First-principles data

compound  symmetry  case  theory  remark  top zone-centre optical mode [cm-1]  lab value
Ti3Co2Cu  P4/mmm  +3% biaxial strain in the (001) plane  PBEsol  without LO-TO splitting  288  -
Mn4SSe3  Cm  -  MACE-MPA-0 (machine-learned potential)  not the ground state; without LO-TO splitting  243  -
rock-salt rubidium bromide  -  -  vdW-DF3-opt2  without LO-TO splitting  94  RbBr (Fm-3m): highest zone-centre phonon 88 cm⁻¹ (film, far-infrared transmission)
Cu2NiSiO4  P2/m, No. 10  +0.8% [001] uniaxial strain  HSE06  without LO-TO splitting  795  -
Heusler NbRu2Al  -  under biaxial strain of +1% in the (001) plane  HSE06  without LO-TO splitting  312  -
Ta-Nb compound Ta3Nb2  R-3m, No. 166  -  PBEsol  without LO-TO splitting  187  -
BaPdSe2O6  C2/c  -  PBEsol  without LO-TO splitting  827  -
barium copper silver oxide (Ba2Cu3AgO4)  C2/m, No. 12  +1% [010] uniaxial strain  r2SCAN  without LO-TO splitting  624  -
CsPdO6Br  P312, No. 149  -  LDA  without LO-TO splitting  666  -
TaNbAsP  Pmm2  -3% biaxial strain in the (001) plane, other dimensions held  SevenNet-l3i5 (machine-learned potential)  without LO-TO splitting  369  -
Ni-Ag-Al compound NiAgAl2  R3m, No. 160  -  PBEsol  without LO-TO splitting  351  -
praseodymium cobalt silicide (PrCoSi)  P4/nmm, No. 129  -  r2SCAN+rVV10  without LO-TO splitting  358  -
Y-Cr-Rh compound YCrRh6  P4/mmm, No. 123  -  PBEsol  without LO-TO splitting  251  -
titanium molybdenum carbide (Ti2Mo2C3)  R-3m, No. 166  -  PET-OMat-S (machine-learned potential)  without LO-TO splitting  643  -
iron silicide (Fe5Si)  P-3m1, No. 164  -  r2SCAN  without LO-TO splitting  353  -
lithium silver chloride (Li3AgCl4)  R3m, No. 160  -  PET-MAD-S 1.6+D3(BJ) (machine-learned potential)  without LO-TO splitting  438  -
NH4Ga(NH3)F4  C2/m, No. 12  -  r2SCAN+rVV10  has imaginary modes; without LO-TO splitting  3575  -
ruthenium sesquisilicide  I4/mmm, No. 139  -  r2SCAN  without LO-TO splitting  418  -
calcium nickel oxide (Ca2Ni3O8)  C2/m, No. 12  -  r2SCAN+U  without LO-TO splitting  682  -
lead diselenide  I4/mcm, No. 140  -  PBEsol  without LO-TO splitting  259  -
lutetium osmium hydride (LuOsH6)  R-3m, No. 166  -  PBEsol  without LO-TO splitting  2040  -
Ru-Au compound Ru4Au5  I4/mmm, No. 139  -  PBEsol  without LO-TO splitting  281  -
MgF2  Pa-3  at 8 GPa  PBEsol  without LO-TO splitting  506  MgF2 (P42/mnm) at ambient pressure: highest zone-centre phonon 515 cm⁻¹ (polarized Raman scattering at room temperature)
B2 PdCu  -  under biaxial strain of -1% in the (111) plane  PBEsol  without LO-TO splitting  235  -
scandium yttrium aluminum nitride (Sc2YAl2N5)  R3m, No. 160  under biaxial strain of +1.5% in the (0001) plane  HSE06  without LO-TO splitting  717  -
B3Al5As3Sb5  R3m, No. 160  -  PET-OMat-S (machine-learned potential)  without LO-TO splitting  610  -
Sc2CuAgSn2S6  Cm, No. 8  -1% [100] uniaxial strain  r2SCAN  without LO-TO splitting  354  -
palladium copper germanide (Pd3Cu2Ge)  Cmmm, No. 65  -2% [010] uniaxial strain  r2SCAN  without LO-TO splitting  219  -
Ba-Pd-Ni compound BaPd3Ni2  P6/mmm, No. 191  -  PBEsol  without LO-TO splitting  265  -
Sr-Pd-Ga compound SrPdGa3  I4mm, No. 107  -  HSE06  without LO-TO splitting  188  -
C7H6CuN4  Cmcm  -  r2SCAN+rVV10  without LO-TO splitting  3229  -
Rh-Cu compound RhCu2  Cmcm, No. 63  -  MACE-MPA-0 (machine-learned potential)  without LO-TO splitting  219  -